Within PBEsol+DMFT, CoPd2Al3 (P4/mmm, no. 123) is found to have an electronic heat capacity coefficient γ of 14.802 mJ/(mol K²). Within DFT (r2SCAN), Sc4Pd3Au2 (C2/m, no. 12) is found to have an energy above hull of 80 meV/atom, a cohesive energy of 4.73 eV/atom, a states at Fermi level of 0.54 per eV per atom, an unenhanced Sommerfeld coefficient of 11.52 mJ/(mol K²), a density of 9.12 g/cm³ and a formation energy with spin-orbit coupling of -0.831 eV/atom. Gd2Hf2O5S2 (I4/mmm, no. 139) was studied in DFT (r2SCAN), where its vibrational entropy (50 K) equals 22 J/(mol K), its vibrational entropy (100 K) equals 79 J/(mol K), its vibrational entropy (200 K) equals 189 J/(mol K), its vibrational entropy (298 K) equals 274 J/(mol K), its vibrational entropy (600 K) equals 446 J/(mol K) and its vibrational entropy (1000 K) equals 581 J/(mol K). Sr2NiCuAs2 (P-6m2, no. 187) was studied in PBEsol+DMFT, where its electronic heat capacity coefficient γ equals 8.364 mJ/(mol K²). Ta6MnAl (Pm-3, no. 200) was studied in DFT (r2SCAN), where its energy above hull equals 47 meV/atom, its cohesive energy equals 6.92 eV/atom, its states at Fermi level equals 0.71 per eV per atom, its unenhanced Sommerfeld coefficient equals 13.36 mJ/(mol K²), its density equals 14.15 g/cm³ and its formation energy with spin-orbit coupling equals -0.105 eV/atom. Within r2SCAN+U, AgFeF5 (C2/c, no. 15) is found to have a vibrational entropy (50 K) of 20.3 J/(mol K), a vibrational entropy (100 K) of 60.2 J/(mol K), a vibrational entropy (200 K) of 133.7 J/(mol K), a vibrational entropy (298 K) of 189.0 J/(mol K), a vibrational entropy (600 K) of 301.0 J/(mol K) and a vibrational entropy (1000 K) of 387.8 J/(mol K). MgLa3Ru (Pm-3m, no. 221) (using the MgLa3Fe cell parameters) was studied in PBEsol+DMFT, where its electronic heat capacity coefficient γ equals 9.755 mJ/(mol K²). Ba2IrN (P4/mmm, no. 123) was studied in r2SCAN+rVV10, where its energy above hull equals 0.0 meV/atom, its cohesive energy equals 4.82 eV/atom, its states at Fermi level equals 0.75 per eV per atom, its unenhanced Sommerfeld coefficient equals 7.04 mJ/(mol K²), its density equals 6.56 g/cm³ and its formation energy with spin-orbit coupling equals -0.604 eV/atom. Within PBEsol+DMFT, HfRhCoGa (F-43m, no. 216) (under +3.6% shear between [110] and [001]) is found to have an electronic heat capacity coefficient γ of 20.540 mJ/(mol K²). Within DFT (r2SCAN), Hf2MoZn2 (Cmmm, no. 65) is found to have an energy above hull of 100 meV/atom, a cohesive energy of 4.39 eV/atom, a states at Fermi level of 0.73 per eV per atom, an unenhanced Sommerfeld coefficient of 8.65 mJ/(mol K²), a density of 10.95 g/cm³ and a formation energy with spin-orbit coupling of -0.137 eV/atom. AuGe13Si17P (Pm, no. 6) was studied in DFT (r2SCAN), where its energy above hull equals 44 meV/atom, its cohesive energy equals 4.25 eV/atom, its states at Fermi level equals 0.08 per eV per atom, its unenhanced Sommerfeld coefficient equals 5.8 mJ/(mol K²), its density equals 4.05 g/cm³ and its formation energy with spin-orbit coupling equals 0.019 eV/atom. AgAlSiO4 (I-4, no. 82) was studied in DFT (r2SCAN), where its vibrational entropy (50 K) equals 15.4 J/(mol K), its vibrational entropy (100 K) equals 42.7 J/(mol K), its vibrational entropy (200 K) equals 93.1 J/(mol K), its vibrational entropy (298 K) equals 135.1 J/(mol K), its vibrational entropy (600 K) equals 231.0 J/(mol K) and its vibrational entropy (1000 K) equals 312.9 J/(mol K). Al2B5 (C2/m) was studied in PET-MAD, harmonic, on a structure that the potential relaxed and DFT didn't, where its ratio of the lowest phonon gap's upper edge to its lower (1 if there is no gap) by a learned potential equals 1, its zero-point energy by a learned potential equals 101.4 meV per atom and its vibrational entropy at 298 K by a learned potential equals 71.4 J/(mol K). MnRhSi (Ima2, no. 46) was studied in DFT (r2SCAN), where its energy above hull equals 0.0 meV/atom, its cohesive energy equals 5.17 eV/atom, its states at Fermi level equals 0.29 per eV per atom, its unenhanced Sommerfeld coefficient equals 2.07 mJ/(mol K²) and its density equals 7.49 g/cm³. Within DFT (r2SCAN), La2RhCuAu (P21/m, no. 11) is found to have an energy above hull of 75 meV/atom, a cohesive energy of 4.75 eV/atom, a states at Fermi level of 0.68 per eV per atom, an unenhanced Sommerfeld coefficient of 8.05 mJ/(mol K²), a density of 9.18 g/cm³ and a formation energy with spin-orbit coupling of -0.629 eV/atom. 3R-CaSi2 (R-3m) was studied in DFT (r2SCAN), where its volume at 300 K equals 22.65 Å³/atom, its density at 300 K equals 2.35 g/cm³, its static bulk modulus equals 66 GPa, its bulk modulus at 0 K equals 65 GPa, its bulk modulus at 300 K equals 64 GPa and its heat capacity at constant pressure at 300 K equals 66.6 J/(mol K). In experiments on CaSi2 (C12, R-3m), the density is 2.5 g/cm³. In experiments on CaSi2 (P-3m1), the volume is 22.25 Å³/atom (diffraction).